| Crystal | Space group | System | Theory | Volume [Å³ per atom] | experiment |
|---|---|---|---|---|---|
| NdAuAl | Pnma | - | r2SCAN | 22.2 | - |
| monoclinic In3Ga2P5 | C2 | - | SevenNet-l3i5 (machine-learned potential) | 24.1 | - |
| MgLi2SnS4 | I-42m | - | PET-OMAD-S (machine-learned potential) | 21.7 | - |
| Hf3TaAl2 | P-3m1 | - | HSE06 | 19.1 | - |
| rhombohedral Mg4HgTe5 | R-3m | at 4 GPa | MACE-MPA-0 (machine-learned potential) | 25.3 | - |
| rhombohedral GeSb2Se2Te2 | R-3m | -2% biaxial strain in the (10-10) plane | PET-OMat-S (machine-learned potential) | 27.0 | - |
| rhombohedral HfZrRh2Sb2 | R3m | - | r2SCAN | 20.6 | - |
| MnP-type IrSi | Pnma | - | MACE-MPA-0 (machine-learned potential) | 14.4 | volume = 13.99 Å³/atom (diffraction) |
| cubic Mg2AlNbO6 | Fm-3m | - | r2SCAN | 10.8 | - |
| TlMgSbBr6 | P312 | - | SCAN+rVV10 | 33.8 | - |
| monoclinic InBiS2 | P2/c | - | PBEsol | 25.2 | - |
| tetragonal Pb2HfSe4 | I4/mmm | - | r2SCAN | 29.0 | - |
| Ni2PtBi6 | P-31m | - | r2SCAN+rVV10 | 24.6 | - |
| orthorhombic SrAuGa | Imm2 | - | r2SCAN | 23.9 | - |
| tetragonal beryllium phosphorus nitride | I-42d | - | r2SCAN | 8.5 | - |
| tetragonal Y2ScSi2 | P4/mbm | - | r2SCAN | 22.3 | - |
| tetragonal KAlO3 | P4mm | - | r2SCAN | 13.8 | - |
| orthorhombic TaZn | Cmme | - | r2SCAN | 16.1 | - |
| cubic Pt7Sn | Fm-3m | - | LAK | 16.5 | - |
| monoclinic tungsten trioxide | P21/c | - | PBEsol | 13.6 | WO3 (P4/nmm): volume = 13.83 Å³/atom (diffraction) |
| Ga8As7N | F-43m | - | r2SCAN | 21.1 | - |
| Eu3SbN | Pm-3m | - | r2SCAN+rVV10 | 24.7 | - |
| tetragonal Fr3MoH8 | I-42m | - | r2SCAN | 18.7 | - |
| trigonal Ba2SrIn2 | P-3m1 | - | LDA | 38.7 | - |
| monoclinic CaLa2ZrO6 | P21/c | - | HSE06 | 14.5 | - |
| monoclinic TlPm(SeO4)2 | C2/m | - | r2SCAN | 18.8 | - |
| monoclinic BaCaRh2O8 | C2 | - | CHGNet 0.3.0 (machine-learned potential) | 16.0 | - |
| monoclinic Y4SnWS2 | P2/m | - | HSE06 | 23.5 | - |
| C12H12N2O16Yb2 | P-1 | - | r2SCAN+rVV10 | 9.6 | volume = 9.95 Å³/atom (298 K, diffraction) |
| rhombohedral Te2Se | R3m | - | r2SCAN+rVV10 | 31.0 | - |
| tetragonal TiV4Cr | P4/mmm | - | r2SCAN | 14.1 | - |
| trigonal SrGe2Se3 | P-3m1 | - | optB88-vdW | 26.1 | - |